a Pourbaix diagram (r2SCAN+rVV10, with tabulated energies of ions and oxides) gives Cs2Hg3Se4 (Ibam) a largest share of its atoms other than O and H that dissolve or leave as gas at pH 7 from −0.7 to 0.7 V of 67 %, a volume of the solids with oxygen that it turns into where it is least stable at pH 7 from −0.7 to 0.7 V, over its own of 0.0 and a largest driving force to decompose in water at pH 7 from −0.7 to 0.7 V of 0.58 eV per atom.